DFT results

We ran HSE06 on CdBaO2 [Pnma] and found that its calculated Eg is 2.26 eV. We ran PBEsol on SnCuLi [P6_3/mmc] and found that its calculated Eg is 0.00 eV. When CaRaI4 [P2/c] is calculated with DD-RSH-CAM with spin-orbit coupling, the calculated Eg is 5.66 eV. We ran r2SCAN on Ga2Ru2Ca3Si4 [Immm] and found that its calculated Eg is 0.00 eV. We ran HSE06 on silver antimony diselenide [Cmc2_1] and found that its calculated Eg is 1.13 eV. Experiment gives AgSbSe2 (Fm-3m) a band gap of 0.58 eV (298 K). We ran r2SCAN on YZrF7 [P42nm] and found that its calculated Eg is 6.65 eV. When CuPbSeF [P4/nmm] is calculated with an optimally tuned hybrid with spin-orbit coupling, the calculated Eg is 1.51 eV. When an ultrathin sheet of Sb2SeTe2 [Cm] (2 layers thick) is calculated with rev-vdW-DF2, the calculated Eg is 0.36 eV. Experiment gives bulk Sb2SeTe2 (alloy, R-3m) a band gap of 0.24 eV (300 K, infrared transmission). When HfPtSi [F-43m] (+1.2% biaxial strain in the (001) plane) is calculated with HSE06@PBE, the calculated Eg is 1.41 eV. We ran LDA on titanium(II) hydride [I4/mmm] (at the lattice parameters of ZrH2) and found that its calculated Eg is 0.00 eV. In experiments on unstrained TiH2 (phase not stated), the band gap is 0 eV (a metal, no gap). When 2H-SiC [P63mc] (at 1.5 GPa) is calculated with HSE03, the calculated Eg is 2.96 eV. In the lab, SiC (2H, P63mc) at ambient pressure shows a band gap of 3.2 eV. When BeCu2SiSe4 [I-4] is calculated with r2SCAN, the calculated Eg is 1.58 eV. When Fe2Ba3O7 [Cmce] is calculated with HSE06, the calculated Eg is 2.57 eV. When SrSnN2 [R-3m] is calculated with HSE06, the calculated Eg is 2.16 eV. When Zr2Zn5Se4Cl10 [P2] is calculated with HSE06+D3, the calculated Eg is 2.92 eV. We ran HSE06 on BaThO3 [Pnma] and found that its calculated Eg is 5.53 eV.